Compound & Symmetry & Theory & Theoretical VBM–CBM gap [eV] & experiment \\
\hline
LaY2Mg3 & P4/mmm & HSE06 & 0.00 & - \\
HfAu2BaSe4 & I222 & HSE06 & 1.99 & - \\
BaZnCm2S5 & I4/mcm & HSE06 & 2.30 & - \\
Sn3Hf2Se10 & P-3m1 & revTPSS & 0.50 & - \\
BiSI & P3m1 & RS-DDH+SOC & 1.47 & BiSI (Pnma): band gap = 1.59 eV \\
Sc3AsTe3 & P2_1/m & PBEsol & 0.00 & - \\
Sn2AuNi5 & Amm2 & rSCAN & 0.00 & - \\
Ga3PtLa2 & Fmmm & r2SCAN & 0.00 & - \\